At the r²SCAN+rVV10 level, rock-salt strontium oxide shows a mean atomic volume of 17.0 Å3/atom. Experimentally, it has a volume of 17.18 Å³/atom (diffraction).
According to revPBE, GaBAs2 [R3m] (-1.5% biaxial strain in the (0001) plane) has a mean atomic volume of 18.7 Å3/atom.
At the DFT-PBEsol level, BaTaNbO6 [P-3] shows a mean atomic volume of 15.4 Å3/atom.
At the DFT-PBE level, orthorhombic CsTlBaTe3 [No. 63] shows a mean atomic volume of 47.7 Å3/atom.
At the r²SCAN+U+rVV10 level, trigonal MnTi2I6 [No. 162] shows a mean atomic volume of 34.3 Å3/atom.
At the DFT-r2SCAN level, tetragonal Na2Hf2Sb2O [No. 139] shows a mean atomic volume of 22.6 Å3/atom.
According to DFT-r2SCAN, orthorhombic Cs3AgSi4 [No. 59] has a mean atomic volume of 35.7 Å3/atom.
At the rSCAN level, cubic platinum [No. 225] shows a mean atomic volume of 15.3 Å3/atom. Experimentally, Pt (Fm-3m) has a volume of 15.09 Å³/atom (diffraction).
At the DFT-PBEsol level, tetragonal NaLi2BN2 [No. 139] shows a mean atomic volume of 10.4 Å3/atom.
According to MS2, orthorhombic ordered Sn0.5Ge0.5O2 [No. 65] has a mean atomic volume of 10.8 Å3/atom.
According to DFT-r2SCAN, KGaO2 [I-42d] has a mean atomic volume of 15.1 Å3/atom. In experiments on KGaO2 (Pbca), the volume is 15.07 Å³/atom (diffraction).
According to DFT-HSE06, chalcopyrite ZnSiP2 [I-42d] has a mean atomic volume of 19.1 Å3/atom.
According to DFT-r2SCAN, cubic Li3NbS4 [No. 215] has a mean atomic volume of 27.9 Å3/atom.
At the r²SCAN+U level, monoclinic Li2FeTiO4 [No. 8] shows a mean atomic volume of 9.2 Å3/atom.
According to DFT-PBEsol, tetragonal ordered Sn0.25Si0.75 [No. 115] (+1.5% equibiaxial strain in (001)) has a mean atomic volume of 23.6 Å3/atom.
At the r²SCAN+rVV10 level, hexagonal KGaGe [No. 194] shows a mean atomic volume of 27.4 Å3/atom.
At the r²SCAN+rVV10 level, orthorhombic Pb3O2(CO3) [No. 33] shows a mean atomic volume of 15.9 Å3/atom. When Pb3O2(CO3) (Pnma) is measured, the volume is 16.12 Å³/atom (diffraction).
According to r²SCAN+rVV10, rhombohedral hafnium nitride chloride [No. 166] has a mean atomic volume of 16.9 Å3/atom.
According to PET-OMat-S (machine-learned potential), trigonal Ta2NbCN2 [No. 156] has a mean atomic volume of 11.2 Å3/atom.
According to DFT-PBEsol, trigonal PbSnSb2Te2 [No. 156] has a mean atomic volume of 31.4 Å3/atom.
According to r²SCAN+rVV10, monoclinic KCuZnTe2 [No. 8] has a mean atomic volume of 26.6 Å3/atom.
According to DFT-r2SCAN, orthorhombic TiFe6Ga6 [No. 71] has a mean atomic volume of 13.7 Å3/atom.
According to DFT-r2SCAN, cubic Pd2ZnAl [No. 225] has a mean atomic volume of 14.0 Å3/atom.
At the DFT-r2SCAN level, tetragonal NiAgRu2 [No. 123] shows a mean atomic volume of 13.6 Å3/atom.
According to HSE06+D3, triclinic SO3I2Cl [No. 2] has a mean atomic volume of 23.0 Å3/atom.
According to DFT-PBE, zinc-blende ZnSe [F-43m] (-1% uniaxial strain along [111]) has a mean atomic volume of 24.2 Å3/atom. Experimentally, unstrained ZnSe (F-43m) has a volume of 22.76 Å³/atom (diffraction).
At the r²SCAN+rVV10 level, orthorhombic K2Pd3S4 [No. 69] shows a mean atomic volume of 22.8 Å3/atom.
According to r²SCAN+U, orthorhombic Co2TcO4 [No. 44] has a mean atomic volume of 11.0 Å3/atom.
According to DFT-r2SCAN, tetragonal Ti4VN5 [No. 139] has a mean atomic volume of 9.4 Å3/atom.
At the DFT-PBE level, tetragonal KNaSr2Bi2 [No. 122] shows a mean atomic volume of 42.6 Å3/atom.
At the DFT-PBE level, cubic sodium telluride [No. 225] (uniaxial strain ∥ [110]: -0.8%) shows a mean atomic volume of 33.2 Å3/atom. Experimentally, unstrained Na2Te (Fm-3m) has a volume of 32.60 Å³/atom (diffraction).
At the PET-MAD-S 1.6 (machine-learned potential) level, AlB2-type scandium diboride (at p = 3 GPa) shows a mean atomic volume of 9.9 Å3/atom. In the lab, ScB2 (P6/mmm) at ambient pressure shows a volume of 10.08 Å³/atom (diffraction).